Calculated properties

Q: What does PET-OMat-S (machine-learned potential) give for CuTi$_2$Te$_4$ (C2/m, #12)?
A: The bulk modulus is 48 GPa.

Q: What does r2SCAN+rVV10 give for Ba$_3$Ag$_2$S$_4$ (C2/m, #12)?
A: The bulk modulus is 51 GPa.

Q: What does r²SCAN give for Ba2RhTiO6 (Fm-3m, No. 225)?
A: The bulk modulus is 178 GPa.

Task: estimate the r²SCAN result for Gd$_2$CCl (P6$_3$/mmc, #194).
Answer: bulk modulus 74 GPa

Q: What does r²SCAN give for Zr$_8$C$_4$N$_3$ (C2/m, #12)?
A: The bulk modulus is 221 GPa.

Q: What does r²SCAN give for alpha-FeP$_4$?
A: The bulk modulus is 143 GPa.

Q: What does GGA-PBEsol give for BiCsSe2 (R-3m) (on the lattice of SmCsSe2)?
A: The bulk modulus is 36 GPa.

Task: estimate the PBEsol+D3(BJ) result for ε-InSe.
Answer: bulk modulus 35 GPa
In the lab, InSe (R3m) shows a bulk modulus of 34.6 GPa (the Reuss average, a lower bound, from the elastic constants).

Task: estimate the r²SCAN result for Y3IrGa3 (C2/m).
Answer: bulk modulus 86 GPa

Q: What does r²SCAN give for Ca2In5Bi (Pbam)?
A: The bulk modulus is 42 GPa.

Task: estimate the r²SCAN result for Hf$_2$Rh$_5$PtB (P4/mmm, #123).
Answer: bulk modulus 246 GPa

Task: estimate the r²SCAN result for CaY$_6$SbS$_7$ (F$\bar{4}$3m, #216).
Answer: bulk modulus 77 GPa

Task: estimate the r²SCAN result for Ru$_4$AlGe$_3$ (P4/mmm, #123).
Answer: bulk modulus 231 GPa

Q: What does r²SCAN give for SmNiGa$_4$ (Cmcm, #63)?
A: The bulk modulus is 95 GPa.

Task: estimate the r2SCAN+rVV10 result for Tl$_2$HfSe$_3$ (P2$_1$/m, #11).
Answer: bulk modulus 35 GPa

Task: estimate the r2SCAN+rVV10 result for TiPt$_2$Cu (I4/mmm, #139).
Answer: bulk modulus 236 GPa